{"compound": "Ge1 Ir1 Mg4", "space_group": "No. 15", "method": "r²SCAN", "mass density [g cm⁻³]": 4.87}
{"compound": "Ge7 In1 Ti4", "space_group": "No. 119", "method": "r²SCAN", "incompressibility [GPa]": 114}
{"compound": "Cs2 Mn1 Se4 Zr1", "space_group": "No. 70", "method": "r²SCAN+rVV10", "cesium 5p occupation number per atom": 6.0, "occupied Cs 5p band centre relative to the VBM [eV]": -8.12, "manganese 3d occupation number per atom": 5.4, "occupied Mn 3d band centre relative to the VBM [eV]": -2.63, "zirconium 4d occupation number per atom": 2.9, "selenium 4p occupation number per atom": 4.8}
{"compound": "cubic NiMnSb(111) deposited on hexagonal Co(0001)", "method": "r²SCAN+rVV10", "interfacial work of separation [J m-2]": 3.40, "shortest interatomic distance across the interface [angstrom]": 2.49, "Φ(NiMnSb) − Φ(Co) [eV]": -1.72}
{"compound": "ScVRu2", "space_group": "Fm-3m", "method": "r²SCAN", "reflectance at a wavelength of 450 nm [%]": 66, "reflectance at a wavelength of 550 nm [%]": 58, "reflectance at a wavelength of 633 nm [%]": 63, "reflectance at a wavelength of 650 nm [%]": 64}
{"compound": "Ag5 Al3 Sr2", "space_group": "No. 72", "method": "r²SCAN", "dNN(Ag–Al) [angstrom]": 2.65, "dNN(Sr–Ag) [angstrom]": 3.24}
{"compound": "Mn3 O8 Zn2", "space_group": "No. 186", "system": "absolute temperature 300 K", "method": "r²SCAN+U", "cutoff frequency for 50% of the phonon heat transport in 100 nm grains [cm^-1]": 93, "cutoff frequency for 90% of the phonon heat transport in 100 nm grains [cm^-1]": 276}
{"compound": "Al1 Sr2 Te5 Y1", "space_group": "No. 36", "system": "substitutional magnesium on the yttrium site (Mg_Y)", "method": "r²SCAN+rVV10 with HSE06 band edges", "remark": "further charges may be stable", "(0/-1) level relative to the valence band maximum [eV]": 0.27, "(0/-1) level's depth below the conduction band minimum [eV]": 1.49}
{"compound": "F6 Fe1 Y1", "space_group": "No. 225", "method": "GGA-PBEsol", "Poisson's ratio (Hill)": 0.322, "isotropic aggregate VP [km s⁻¹]": 6.667, "transverse sound velocity vt of the polycrystalline aggregate [km s⁻¹]": 3.418, "elastic-constant Debye temperature TD [K]": 441.7}
{"compound": "Al2 Se4 Te1", "space_group": "No. 87", "system": "under biaxial strain of +2% in the (001) plane", "method": "r²SCAN", "lowest optical phonon frequency at Γ (imaginary shown as negative) [cm^-1]": 87.17, "lattice thermal conductivity (κxx + κyy + κzz)/3 at 300 K [W/(m·K)]": 3.884, "κ_lat ⊥ c at 300 K [W/(m·K)]": 3.235, "phonon thermal conductivity along the c-axis at 300 K [W/(m·K)]": 5.182, "mean phonon thermal conductivity κph at 300 K, excluding phonon-isotope scattering [W/(m·K)]": 3.957}
{"compound": "kesterite copper zinc germanium sulfide", "method": "HSE06+D3", "calculated Eg^dir [eV]": 2.16, "calculated band gap including spin-orbit coupling [eV]": 2.16, "mass density [g cm⁻³]": 4.50, "ΔE vs. competing phases [meV atom⁻¹]": -19, "measured": "band gap 2.25 eV (single crystal, spectroscopic ellipsometry at room temperature); Cu2ZnGeS4 (orthorhombic wurtz-stannite, Pmn21): density 4.37 g/cm³ (observed)"}
{"compound": "K2Fe2O(C2O4)2Cl2·4H2O", "space_group": "No. 43", "method": "r²SCAN+U+rVV10 shifted to the HSE06 gap", "long-wavelength refractive index": 1.67, "ε_inf": 2.77, "index of refraction at 589 nm": 1.70, "birefringence Δn at long wavelengths": 0.053, "Δn at 589 nm": 0.069, "Abbe number": 24}
{"compound": "Cu1 Ga3 Ir4", "space_group": "No. 139", "method": "r²SCAN", "dNN(Ir–Ga) [angstrom]": 2.57, "dNN(Ir–Cu) [angstrom]": 2.61}
{"compound": "yttrium oxyorthogermanate", "space_group": "No. 62", "system": "hole transport", "method": "HSE06+SOC", "thermopower S with 1e+18 carriers/cm³ at 600 K [uV/K]": 799, "thermopower S with 1e+19 carriers/cm³ at 600 K [uV/K]": 601, "thermopower S with 1e+20 carriers/cm³ at 600 K [uV/K]": 402, "thermopower S with 1e+21 carriers/cm³ at 600 K [uV/K]": 198}
{"compound": "Ga1 O1 Sc3", "space_group": "No. 47", "method": "SevenNet-l3i5 (machine-learned potential)", "Voigt–Reuss–Hill shear modulus [GPa]": 30.77, "Young's modulus (Voigt–Reuss–Hill average) [GPa]": 82.43, "relative energy vs. the Pm-3m polymorph [meV atom⁻¹]": 195.2, "Poisson's ratio (Hill)": 0.340, "isotropic aggregate VP [km s⁻¹]": 5.426, "transverse sound velocity vt of the polycrystalline aggregate [km s⁻¹]": 2.674}
{"compound": "Ga2 Ge3 La3", "space_group": "No. 63", "method": "r²SCAN", "CIE L*": 75, "redness (a*)": 0.00, "colour coordinate b*": -1, "CIELAB chroma C*": 1}
{"compound": "Pm-3m HoTl(111) on Fm-3m Rh(111)", "method": "r²SCAN+rVV10", "interfacial work of separation [J m-2]": 3.87, "shortest interatomic distance across the interface [angstrom]": 2.60, "Φ(HoTl) − Φ(Rh) [eV]": -2.20}
{"compound": "Br6 Cs2 Li1 Ru1", "space_group": "No. 164", "method": "r²SCAN+rVV10", "modulus of rigidity [GPa]": 8.5, "Young's modulus (Y) [GPa]": 21.9, "negative ratio of transverse to axial strain": 0.29, "mass density [g cm⁻³]": 4.68, "bulk modulus [GPa]": 17.6, "A^U": 1.2}
{"compound": "LiPuO3", "space_group": "Pnma", "method": "r²SCAN", "size of the spin moment per plutonium atom with spin-orbit interaction included [Bohr magnetons]": 2.57, "total spin magnetic moment with spin-orbit coupling [μB per formula unit]": 2.84}
{"compound": "Ca3 Li1 O6 Os1", "space_group": "No. 167", "method": "rVV10", "volume per atom [A^3/atom]": 12.4, "measured": "volume 12.17 Å³/atom (290 K, diffraction)"}
{"compound": "Au1 Cu1 O2", "space_group": "No. 194", "method": "r²SCAN", "O quadrupolar coupling magnitude [MHz]": 4.32, "O NQR frequency ν_NQR (highest line) [MHz]": 1.30}
{"compound": "KAg", "space_group": "Pm-3m", "method": "r²SCAN", "mass density [g cm⁻³]": 3.69, "atomisation energy per atom [eV per atom]": 1.72, "DOS at the Fermi level [per eV per atom]": 0.16}
{"compound": "In3 K3 S8 Sn1", "space_group": "No. 166", "method": "r²SCAN+rVV10", "basal-plane hole effective mass [m₀]": 0.65, "hole mass parallel to the c-axis [m₀]": 8.9}
{"compound": "NaGe10MoTe8Se4", "space_group": "P3m1", "method": "r²SCAN+rVV10", "mass density [g cm⁻³]": 5.89, "ΔE vs. competing phases [meV atom⁻¹]": 97, "atomisation energy per atom [eV per atom]": 3.44}
{"compound": "Cd1 Mg2 O6 S1", "space_group": "No. 2", "method": "r²SCAN", "n-type DOS effective mass [m₀]": 0.48, "effective conduction band density of states (300 K) [cm⁻³]": 8.3e+18, "energy separation between the two lowest conduction bands [eV]": 2.54, "hole eff. mass [m₀]": 9.7, "valence band DOS mass [m₀]": 12, "effective density of states in the valence band at 300 K [cm⁻³]": 1e+21}
{"compound": "β-cadmium diphosphide", "space_group": "No. 96", "system": "substitutional oxygen on the phosphorus site (O_P), 8b site (0.02, 0.02, 0.63)", "method": "HSE06", "(+1/-1) level relative to the valence band maximum [eV]": 1.12, "(+1/-1) level's depth below the conduction band minimum [eV]": 1.02}
{"compound": "As1 Ba3 N1", "space_group": "No. 194", "system": "mobile electrons", "method": "r²SCAN+SOC", "remark": "The undoped crystal's own electrons and holes change the coefficient by 10 μV/K or more up to 10¹⁸ per cm³ at 900 K, and the second set's often at heavier doping and lower temperature too. Those values hang on the gap, and on giving electrons and holes the same relaxation time. r2SCAN usually makes a gap too narrow. HSE06 gives these bands a gap of 1.40 eV", "max. power factor/τ (T = 300 K) [×10¹⁰ W/(m K² s)]": 6.1, "max. power factor/τ (T = 600 K) [×10¹⁰ W/(m K² s)]": 20, "max. power factor/τ (T = 900 K) [×10¹⁰ W/(m K² s)]": 42}
{"compound": "C12H8ClFN4O7", "space_group": "No. 2", "method": "r²SCAN+rVV10", "n-type DOS effective mass [m₀]": 8.1, "effective conduction band density of states (300 K) [cm⁻³]": 5.7e+20, "energy separation between the two lowest conduction bands [eV]": 0.05, "hole eff. mass [m₀]": 8.4, "valence band DOS mass [m₀]": 7.8, "effective density of states in the valence band at 300 K [cm⁻³]": 5.5e+20}
{"compound": "Pd1 Rh1 Sb2 Sr1", "space_group": "No. 129", "method": "r²SCAN", "hyperbolic bandwidth [eV]": 0.00, "mean imaginary part of the interband dielectric function from 800 to 2500 nm": 29}
{"compound": "WRhPt3", "space_group": "C2/c", "method": "r²SCAN", "DOS(EF) [per eV per atom]": 0.84}
{"compound": "Cu2 Se1 Si1 Te2", "space_group": "No. 36", "method": "r²SCAN", "maximum TSM electromechanical coupling k² [%]": 1.2, "maximum effective transverse piezoelectric coefficient e31,f [C/m²]": 0.34, "max. energy harvesting FoM [GPa]": 0.96}
{"compound": "As3 Ge1 Hg2 P1 Sn1", "space_group": "No. 1", "method": "r²SCAN", "mass density [g cm⁻³]": 6.739, "mean NN distance [angstrom]": 2.464, "cell parameter a [angstrom]": 5.985, "unit-cell edge length b [angstrom]": 6.008, "length of lattice vector c [angstrom]": 7.167, "avg. distance from P to its 4 NNs [angstrom]": 2.500}